Task: estimate the r2SCAN shifted to the HSE06 gap result for CuInSnS4 (Imma).
Answer: calculated excess of the optical onset over the energy gap 0.19 eV, photon energy hν at the 10 per micron onset of direct absorption 2.11 eV, direct contribution to the absorption coefficient at 589 nm 10 per μm and limiting efficiency of a 0.5-micrometre-thick solar cell based on the direct absorption spectrum 26.6 %

Task: estimate the r2SCAN meta-GGA result for Ba4InTaO8 (Cmmm).
Answer: average atomic basin volume of barium from Bader analysis 23.9 Å3, average atomic basin volume of indium from Bader analysis 11.2 Å3, average atomic basin volume of tantalum from Bader analysis 8.8 Å3 and average atomic basin volume of oxygen from Bader analysis 14.5 Å3

Task: estimate the GW (G₀W₀@PBE) result for HgBe3S2Se2 (Pmm2) (biaxially strained by -1.6% in the (001) plane).
Answer: calculated energy band gap 2.3 eV

Task: estimate the r2SCAN meta-GGA result for Ir2CoGa (Fm-3m).
Answer: interband ε2 at 0.5 eV 11, interband ε2 at 0.75 eV 10, interband ε2 at 1 eV 18, interband ε2 at 1.25 eV 19, interband ε2 at 1.5 eV 18 and interband ε2 at 2 eV 26

Q: What does HSE06 + SOC give for SbTe (P-3m1)?
A: The a-axis electrical conductivity per relaxation time σ/τ of the undoped material at 300 K is 5.4 ×10¹⁸ per Ω m s, the a-axis electrical conductivity per relaxation time σ/τ of the undoped material at 600 K is 7.4 ×10¹⁸ per Ω m s and the a-axis electrical conductivity per relaxation time σ/τ of the undoped material at 900 K is 10 ×10¹⁸ per Ω m s.

Task: estimate the r2SCAN meta-GGA result for MgGaH5 (Pnma).
Answer: compression modulus 16 GPa

Task: estimate the r2SCAN+rVV10 result for Fm-3m MgO(100) on R-3m RbErS2(0001).
Answer: work of interfacial separation 0.141 J/m^2, minimum distance across the interface d_min 3.84 Å and interfacial dipole 0.196 eV

Q: What does r2SCAN meta-GGA give for Tl2Cu2SeS3 (C2)?
A: The volume-normalized absorption cross section of a small nanosphere in water (400–700 nm) is 19 μm²/μm³ and the volume-normalized absorption cross section of a small nanosphere in water (700–1350 nm) is 7.0 μm²/μm³.

Q: What does r2SCAN meta-GGA give for La2PdSn3 (Pmm2)?
A: The volume-normalized absorption cross section of a small nanosphere in water (400–700 nm) is 16 μm²/μm³ and the volume-normalized absorption cross section of a small nanosphere in water (700–1350 nm) is 5.1 μm²/μm³.

Task: estimate the r2SCAN+rVV10 result for LaGeI (P-3m1).
Answer: compression modulus 28 GPa

Q: What does r2SCAN+rVV10 give for Ba2Ag2S3 (C2/m)?
A: The stiffness coefficient c11 is 80.6 GPa, the stiffness coefficient c12 is 18.2 GPa, the stiffness coefficient c13 is 41.0 GPa, the stiffness coefficient c22 is 107 GPa, the stiffness coefficient c23 is 56.5 GPa and the stiffness coefficient c33 is 77.3 GPa.

Q: What does r2SCAN meta-GGA give for Y3Ag2Zn (P4/mmm)?
A: The compression modulus is 70 GPa.

Q: What does r2SCAN+rVV10 give for In5P3S3 (Pmm2)?
A: The rigidity modulus is 17.6 GPa, the Young's modulus E is 46.4 GPa, the Poisson's ratio σ is 0.32, the theoretical density is 4.39 g/cm^3, the bulk modulus (K) is 42.4 GPa and the universal anisotropy factor AU is 2.9.

Task: estimate the DFT (PBEsol) result for UNi2P2 (P4/nmm) (remark: doubtful).
Answer: density of states N(E) averaged over approximately EF ± 0.2 eV 1.486 states/eV per atom and spin polarization around the Fermi energy 63.00 %

Q: What does r2SCAN+DMFT at 600 K with a fixed double counting give for Co3RuGa4 (Pmmm)?
A: The proportion of states on the magnetic ions at the poorer edge of the DMFT band gap, defined as 0 if the gap is absent or set by a broad band is 0.00 %.

Task: estimate the r2SCAN meta-GGA result for ThCoGe (Pnma).
Answer: largest local moment 1.20 Bohr magnetons, saturation magnetic polarisation Js 0.19 T, abs((N_↑ − N_↓)/(N_↑ + N_↓)) at EF 19 % and ferromagnetic stabilization energy relative to the lowest competing magnetic order 8 meV per magnetic atom

Task: estimate the r2SCAN+U result for Rb2LiPuF6 (Fm-3m).
Answer: net magnetization 0.5 μB per atom

Q: What does r2SCAN meta-GGA give for Li4Y3BiS8 (R-3m)?
A: The me* (∥ ab) is 0.58 mₑ and the electron effective mass along c is 0.73 mₑ.

Task: estimate the r2SCAN meta-GGA result for Ti4CP2 (Pbam).
Answer: mean Bader effective charge QB of Ti 1.44 e, mean Bader effective charge QB of C -2.17 e and mean Bader effective charge QB of P -1.79 e

Q: What does r2SCAN+rVV10 give for Li2P2S6 (C2/m)?
A: The volume is 20 A^3/atom.
As measured, it has a volume of 20.67 Å³/atom (diffraction).

Task: estimate the r2SCAN+rVV10 shifted to the HSE06 gap result for RbMg4Sb3 (P4/mmm).
Answer: n⊥c (λ = 589 nm) 3.33 and refractive index at 589 nm for light polarized along c 3.45

Q: What does r2SCAN+rVV10 give for glassy Si15Sb9Te76 (remark: a learned potential made the glass)?
A: The static dielectric constant is 25.2.

Q: What does r2SCAN meta-GGA give for ScRhGa3 (Pm-3m)?
A: The theoretical density is 7.39 g/cm^3, the signed distance to the hull of all other phases (positive above) is 17 meV atom⁻¹, the E_coh is 4.32 eV atom⁻¹ and the DOS at EF is 0.40 per eV per atom.

Task: estimate the HSE06 hybrid DFT result for Ti2NbMo5 (C2/m).
Answer: compression modulus 223 GPa

Task: estimate the r2SCAN with HSE06 band edges result for substitutional Cd on the Ag site in silver fluorophosphate (C2/c) (Wyck. 4a, frac. coords. 0 0 0, most defect-favoring growth limit) (remark: further charges may be stable).
Answer: formation energy in the 0 charge state with the Fermi level at the valence band maximum 1.95 eV

Task: estimate the r2SCAN+U result for C2/c iron(II) metasilicate clinopyroxene.
Answer: Néel temperature TN 25 K, mean-field critical temperature 46 K, Curie–Weiss temperature 32 K, energy span of the magnon dispersion 11 meV, maximum spin-wave velocity 0.65 km/s and minimum magnon velocity v_min 0.46 km/s
Experiment gives FeSiO3 (orthoferrosilite, orthorhombic pyroxene, Pbca) a Curie-Weiss temperature of 30 K. Experiment gives FeSiO3 (pyroxene) a Néel temperature of 40 K.

Q: What does r2SCAN meta-GGA give for InAl2P2Sb (I-4m2)?
A: The heat of formation is -0.4 eV atom⁻¹.

Task: estimate the r2SCAN meta-GGA result for CaIrPdGa2 (P4/nmm).
Answer: Fermi-level density of states 0.36 per eV per atom

Q: What does r2SCAN with HSE06's shift give for amorphous Si77Y23 oxynitride with 59% N (remark: a learned potential made the glass)?
A: The calculated optical band gap (Tauc) is 4.72 eV and the optical constant n at 633 nm is 1.936.

Q: What does r2SCAN+rVV10 give for BePtSe3 (C2/m)?
A: The volume is 19 A^3/atom.

Q: What does HSE06 hybrid DFT give for ordered CdS0.5Te0.5 (Pmc21)?
A: The calculated direct gap Eg,dir is 1.501 eV.

Q: What does r2SCAN+rVV10 give for the TaBO4 (110) (I41/amd)/GaN (110) (F-43m) interface?
A: The work of interfacial separation is 1.98 J/m^2, the minimum distance across the interface d_min is 1.88 Å and the interfacial dipole is 0.999 eV.